DFT results

Formula; Space group; System; Functional; Remark; Volume [Å³/atom]; observed
rutile niobium dioxide; -; under 2.5 GPa pressure; SevenNet-0 (machine-learned potential); -; 12.1; NbO2 (I41/a) at ambient pressure: volume = 11.68 Å³/atom (diffraction)
orthorhombic HfScNO2; Imma, No. 74; under 2.5 GPa pressure; PBEsol; -; 11.8; -
triclinic ordered Zr0.5Ti1.5B; P-1, No. 2; (100) in-plane biaxial strain of -1.5%; r2SCAN; -; 13.7; -
Zr4ReZn3; P4/mmm; -; r2SCAN; -; 18.3; -
monoclinic scandium metaphosphate; Cc, No. 9; -; r2SCAN; -; 13.3; ScP3O9 (I-43d): volume = 14.24 Å³/atom (diffraction)
trigonal Rb5CsTe3; P3m1, No. 156; -; HSEsol; -; 51.3; -
tetragonal BiPd7Te2; I4/mmm, No. 139; -; r2SCAN; -; 18.9; -
monoclinic ordered PbSe0.75S0.25; Cm, No. 8; -; BEEF-vdW; -; 40.7; -
CdxGe1−xTe (x = 0.629); F-43m, No. 216; random alloy; r2SCAN+rVV10; The cell didn't keep the structure that is given, since its atoms moved up to 1.2 Å from their sites and it was strained by 14%, so its values are those of a distorted form; 32.3; -
tetragonal Al2ZnNiBa; I4mm, No. 107; -; HISS; -; 21.7; -
orthorhombic PdV12Si3; Pmmm, No. 47; -; r2SCAN; -; 13.0; -
NiZnGa; P42/mmc; -; PBEsol; -; 14.6; -
triclinic C5H5N3O; P-1, No. 2; under 4 GPa pressure; MACE-MPA-0+D3(BJ) (machine-learned potential); -; 8.4; C5H5N3O (P-1) at ambient pressure: volume = 9.55 Å³/atom (10 K, diffraction)
monoclinic GaNaSeS; Cc, No. 9; -; r2SCAN+rVV10; -; 23.6; -
monoclinic CuCsSe; P21/m, No. 11; -; r2SCAN; -; 36.8; -
trigonal ordered GaSe0.625S0.375; P3m1, No. 156; -; HSE06+D3; -; 24.0; -